| compound | space group | system | method | remark | result | measured |
|---|---|---|---|---|---|---|
| BiVO$_{4}$(010) [C2/c]/Ge$_{2}$Sb$_{2}$Te$_{5}$(0001) [P$\bar{3}$m1] junction | - | - | r2SCAN+rVV10 | - | work of separation W$_{sep}$ 0.33 J/m2; shortest interatomic distance across the interface 3.11 Å; interface dipole (ID) 0.48 eV | - |
| Gd$_{3}$NbO$_{7}$ (110) | Cmcm | terminated by a half-occupied layer of O over 2 O and Gd and, on the other side, terminated by a half-occupied layer of O over 3 O | DFT-r2SCAN | - | mean surface energy γ 1.02 J/m2; occupied surface-state energy relative to the VBM 0.40 eV; isotropic part of the mean tensile surface stress 1.7 N/m | - |
| Li$_{3}$Mg$_{2}$BiO$_{6}$ | C2/m | - | DFT-PBEsol | - | min. optical phonon freq. at Γ (imag. as negative) 129.2 1/cm | - |
| Ba$_{2}$CoUO$_{6}$ (110) | Fm$\bar{3}$m | terminated by a half-occupied layer of O over Ba$_{2}$CoUO$_{2}$, from the bulk band edges | r2SCAN+U | - | surface electron affinity χ 3.77 eV | - |
| La$_{5}$Rh$_{2}$Sn | I4/mcm | - | DFT-r2SCAN | - | saturation magnetization 0.045 T; spin polarisation at the Fermi level -16 % | - |
| Fe$_{8}$Co$_{2}$Ni | C2/m | - | DFT-r2SCAN | - | C44 124 GPa; C55 124 GPa; C66 125 GPa; C15 20.8 GPa; C25 -0.2 GPa; C35 -21.2 GPa | - |
| K$_{3}$AgMn$_{2}$Br$_{8}$ | P$\bar{3}$m1 | - | r2SCAN+U+rVV10 | - | distance to the convex hull 94 meV atom⁻¹; density 3.47 g/cm³ | - |
| K$_{2}$C$_{3}$O$_{3}$N$_{3}$H | Cmcm | - | DFT-r2SCAN | - | bulk modulus B$_{0}$ 34 GPa | - |
| Cu$_{6}$Zn$_{6}$Sn | Immm | - | DFT-r2SCAN | - | Cu 3d orbital occupancy per atom 9.8; occupied Cu 3d band center relative to the Fermi level -3.41 eV; Zn 3d orbital occupancy per atom 10; occupied Zn 3d band center relative to the Fermi level -7.79 eV; Sn 5s orbital occupancy per atom 1.8; occupied Sn 5s band center relative to the Fermi level -7.12 eV | - |
| Sc$_{3}$IrC$_{4}$ | C2/m | - | DFT-r2SCAN | - | Drude plasma frequency 2.09 eV; root mean square (RMS) electron velocity on the Fermi surface 3.31 ×10⁵ m/s; product of resistivity and mean free path 42.7 ×10⁻¹⁶ Ω m²; minimum unscreened plasma frequency 1.28 eV; largest principal plasma frequency 2.80 eV; product of bulk resistivity and mean free path (ρ$_{0λ}$) along the optimal axis 26.6 ×10⁻¹⁶ Ω m² | - |
| interface between Mo(110) and Si$_{2}$N$_{2}$O(010) (sinoite structure) | - | - | r2SCAN+rVV10 | this method failed its lab check | work of separation W$_{sep}$ 2.79 J/m2; W$_{adh}$ (upper limit 2 × metal surface energy) 2.79 J/m2; wetting angle 100 ° | - |
| melt-quenched amorphous aluminum magnesium oxynitride (Al$_{0.75}$Mg$_{0.25}$O$_{1.179}$N$_{0.131}$) | - | - | r2SCAN+rVV10 | a learned potential made the glass | harmonic c$_{V}$ at 500 K 1.03 J/g·K; harmonic c$_{V}$ at 600 K 1.08 J/g·K | - |
| Bi$_{2}$AsS$_{2}$ | C2/m | sulfur vacancy (V$_{S}$), site 4i at 0.33 0 0.42, in the growth that favours it most | r2SCAN+rVV10 with HSE06 band edges | - | defect formation enthalpy with the Fermi energy at midgap 0.88 eV | - |
| AgScP$_{2}$Se$_{6}$ | P$\bar{3}$1c | - | r2SCAN+D4 | - | formation energy from the elements -0.64 eV atom⁻¹ | - |
| MnS$_{2}$ | P2$_{1}$/m | - | r2SCAN+rVV10 | - | calculated E$_{g}$ 0.41 eV | MnS2 (Pa-3): band gap 2.0 eV (approximate value quoted from Zhou et al.) |
| LaNiAu | C2/m | - | DFT-r2SCAN | - | C44 28.9 GPa; C55 6.7 GPa; C66 15.5 GPa; C15 12.6 GPa; C25 9.9 GPa; C35 -4.7 GPa | - |
| YIr$_{2}$Al$_{3}$ | P6/mmm | - | DFT-r2SCAN | - | worst-axis resistivity scaling figure of merit ρ$_{0}$ × λ 24.6 ×10⁻¹⁶ Ω m²; spin polarisation of the current -7 % | - |
| GaV2O6 | Cm | - | r2SCAN+U | - | conduction-band effective mass 3.00 m₀ | - |
| Cs$_{2}$VBr$_{4}$Cl$_{2}$ | Fmmm | - | r2SCAN+U+rVV10 | - | valence band effective density of states N$_{v}$ at room temperature 9.8e+19 cm⁻³; energy separation to the next valence band of the same spin 0.21 eV; magnitude of the VBM offset between spin channels 0.00 eV | - |
| Pr$_{3}$Si$_{2}$S$_{8}$Br | C2/c | - | DFT-r2SCAN | - | mean energy of the longitudinal polar phonons 26 meV | - |
| hexagonal antiperovskite Ba3SbN | P63/mmc | - | r2SCAN+rVV10 and r2SCAN | - | most intense Raman peak 57 1/cm; percent area of the most intense Raman band 50; scattering efficiency of the strongest Raman line 2500 ×10⁻⁹ per cm per sr; Raman efficiency (total) 5000 ×10⁻⁹ per cm per sr; average ion-clamped dielectric constant 9.00 | - |
| La$_{5}$Ru$_{2}$In | I4/mcm | - | DFT-r2SCAN | - | nearest-neighbour La–Ru distance 2.86 Å; nearest-neighbour La–In distance 3.48 Å | - |
| P4/nmm CaHCl(001) on Fm-3m CaO(100) | - | - | r2SCAN+rVV10 with HSE06 band edges | - | hole barrier from CaHCl into CaO -2.15 eV; electron barrier from CaO into CaHCl -2.54 eV | - |
| MgAl$_{2}$S$_{4}$ (100) | I$\bar{4}$ | - | DFT-r2SCAN | - | surface energy 0.74 J/m2 | - |
| Sr$_{3}$Au$_{2}$Sn | P4/mmm | - | DFT-r2SCAN | - | calculated energy gap including spin-orbit interaction 0.00 eV | - |
| SrRu$_{2}$Sb$_{2}$ (001) | I4/mmm | another cut | DFT-r2SCAN | - | surface energy 0.72 J/m2 | - |
| Fe5Ni6Ga | C2/m | - | r2SCAN+rVV10 | doubtful: it includes the strain energy of another functional's geometry | formation energy from the elements -0.14 eV atom⁻¹ | - |
| L10 FePt | P4/mmm | at 6 GPa | DFT (LDA) | without LO-TO splitting | highest phonon wavenumber at q = 0 (without LO–TO splitting) 253 1/cm | - |
| LaAgNb$_{2}$O$_{7}$ | I$\bar{4}$m2 | - | r2SCAN + SOC | - | valence-band spin-splitting energy 22 meV; valence-band spin-splitting coefficient α 0.17 eV Å; energy separation of the spin-split conduction bands 0.00 meV | - |
| KBiSe$_{2}$ | R3m | at 3 GPa | DFT-PBEsol | - | min. optical phonon freq. at Γ (imag. as negative) 78.67 1/cm; average ε$_{∞}$ 9.385; static refractive index n(0) averaged over directions 3.064 | - |
| Ta2MoS6 | Cm | - | r2SCAN+rVV10 | - | DOS at the Fermi level 0.42 per eV per atom | - |
| Hf2ZrTiN | P4/mmm | - | DFT-r2SCAN | - | Re(ε) at 633 nm 1.6; ε$_{2}$ at 633 nm 21 | - |